Computed values

hybrid DFT (HSE06) predicts that Na4Ag3Cl7 in I4/mmm has a calculated electronic band gap of 3.12 eV.
DFT (r2SCAN) gives ordered Sn<sub>0.5</sub>Ge<sub>0.5</sub>Si<sub>2</sub>N<sub>4</sub> in Pm an average electron effective mass of 0.45 m0.
DFT (r2SCAN) predicts that cubic yttrium oxyfluoride in F-43m has a total magnetic moment per atom of 0.00 μB/atom.
DFT (r2SCAN) gives Li2 Pd2 Sn1 in P-3m1 a ρ of 6.27 g cm⁻³, a formation energy with respect to competing phases of 145 meV per atom, an atomization energy per atom of 3.36 eV/atom and an electronic density of states at the Fermi level N(E<sub>F</sub>) of 0.35 per eV per atom.
r²SCAN+rVV10 gives aluminum orthophosphate in I-43d a total magnetic moment per atom of 0.00 μB/atom.
PET-OMAD-S (machine-learned potential) gives ordered Ba<sub>0.5</sub>Sr<sub>0.5</sub>Mg<sub>2</sub>Sb<sub>2</sub> in C2/m a Hill shear modulus of 24.18 GPa, an E<sub>Hill</sub> of 59.69 GPa, a highest zone-center phonon frequency of the computed cell of 259.7 cm^-1, a formation energy referenced to the P-3m1 phases of BaMg<sub>2</sub>Sb<sub>2</sub> and SrMg<sub>2</sub>Sb<sub>2</sub> of 3.636 meV per atom, a ν<sub>VRH</sub> of 0.234 and a longitudinal wave velocity of the polycrystalline aggregate of 3.984 km/s.
DFT (r2SCAN) predicts that As1 Cd1 Cs1 O4 in Cc has an ε(0) of 7.2.
DFT-LDA gives Ta4NiC in P4/mcc an enthalpy of formation of -0.24 eV/atom.
DFT (r2SCAN) gives GdFe4Si4 in P4/nmm a bulk modulus B of 173 GPa.
DFT (r2SCAN) predicts that La1 Pd3 in P6<sub>3</sub>/mmc has a ρ of 10.12 g cm⁻³, a formation energy with respect to competing phases of 45 meV per atom, an atomization energy per atom of 4.83 eV/atom and an electronic density of states at the Fermi level N(E<sub>F</sub>) of 0.29 per eV per atom.
r²SCAN+rVV10 gives Ba5Ga2Se8 in Cmce a lowest optical phonon frequency at Γ of 31 cm^-1 and a highest optical phonon frequency for q → 0 including the nonanalytic term of 297 cm^-1.
PET-OMAD-S (machine-learned potential) predicts that ordered Mg<sub>2</sub>Sn<sub>0.5</sub>Ge<sub>0.5</sub> in P4/mmm has a transverse sound velocity v<sub>t</sub> of the polycrystalline aggregate of 2.881 km/s and a Debye temperature from elastic constants of 332.2 K.
r²SCAN+rVV10 predicts that ordered PBr<sub>0.5</sub>Cl<sub>3.5</sub> in P2<sub>1</sub> has a total magnetic moment per atom of 0.00 μB/atom.
r²SCAN+rVV10 gives magnesium fluoride in I4/m (remark: without LO-TO splitting) an ω<sub>max</sub>(Γ) of 577 cm^-1. In the lab, MgF2 (P42/mnm) shows a highest zone-centre phonon of 515 cm⁻¹ (polarized Raman scattering at room temperature).
r²SCAN+D4 predicts that Al2 Bi3 Br7 I2 Te3 in Cm has a calculated electronic band gap of 1.78 eV.
DFT (PBEsol) predicts that a two-dimensional structure of Mo1 Se1 Te1 (2L, θ = 0°, Se-over-hollow registry) (remark: doubtful) has an EA of 3.52 eV.
r²SCAN+rVV10 predicts that Cd3 Te4 Tl2 in C2/c has a G of 10.1 GPa and a Young's modulus of 27 GPa.
DFT (r2SCAN) predicts that Ca2Pd in I4/mmm has an electrical resistivity at 300 K of 9.1 uOhm cm.
DFT (r2SCAN) gives Hg1 Mn1 S2 in P-4m2 a ρ of 5.63 g cm⁻³, a formation energy with respect to competing phases of 23 meV per atom and an atomization energy per atom of 3.06 eV/atom.
PET-OMAD-S (machine-learned potential) gives Sn3Si5 in Pm a wavenumber of the lowest-lying optical phonon at the Brillouin zone centre (negative if imaginary) of 54.00 cm^-1.
DFT (r2SCAN) gives MgHfZr in Cmcm a total magnetic moment per atom of 0.00 μB/atom.
DFT (PBEsol) predicts that ordered In<sub>0.4</sub>Ga<sub>0.2</sub>Al<sub>0.4</sub>P in R3m has an enthalpy of formation of -0.37 eV/atom.
DD-RSH-CAM with spin-orbit coupling gives As1 Ga2 H2 Sr1 in P1 a calculated bandgap difference (lowest direct − fundamental, DD-RSH-CAM) of 0.01 eV.
r²SCAN+rVV10 gives Ag1 Cs2 F6 in Cmc2<sub>1</sub> a calculated smallest direct band-gap energy E<sub>g</sub>,dir of 0.72 eV.
hybrid DFT (HSE06) predicts that Cd1 Cl4 Tl2 in Fd-3m has a calculated smallest direct band-gap energy E<sub>g</sub>,dir of 3.70 eV.
PW91 predicts that β-lithium aluminide (uniaxial strain ε = -3% along [111]) has a volume of 15.7 Å³/atom.
r²SCAN+rVV10 gives Mo2 O11 V2 in P-1 a volume of 12.5 Å³/atom.
DFT (r2SCAN) predicts that Li1 Mg2 Ni2 Sb2 in I-42d has a ρ of 5.96 g cm⁻³, a formation energy with respect to competing phases of 44 meV per atom, an atomization energy per atom of 3.22 eV/atom and an electronic density of states at the Fermi level N(E<sub>F</sub>) of 0.26 per eV per atom.
r²SCAN+rVV10 predicts that ordered ZnTe<sub>0.25</sub>S<sub>0.75</sub> in I-42m has a ρ of 4.73 g cm⁻³, a formation energy with respect to competing phases of 40 meV per atom and an atomization energy per atom of 3.13 eV/atom.
DFT (r2SCAN) predicts that rubidium calcium carbonate fluoride in P-6m2 has an enthalpy of formation of -2.60 eV/atom.
PBE0 predicts that δ-aluminum oxide hydroxide in Pmn2<sub>1</sub> has a total magnetic moment per atom of 0.00 μB/atom.
PBE+D3(BJ) gives a neutral vacancy on the Ga sublattice in β-gallium(II) sulfide in P6<sub>3</sub>/mmc (32-atom simulation cell) (remark: doubtful: the moment doesn't fit the electron count, so bands are partly filled on this k-mesh) a total magnetic moment per cell of 0.818 μB and a highest spin magnetic moment among all atomic sites of 0.085 μB.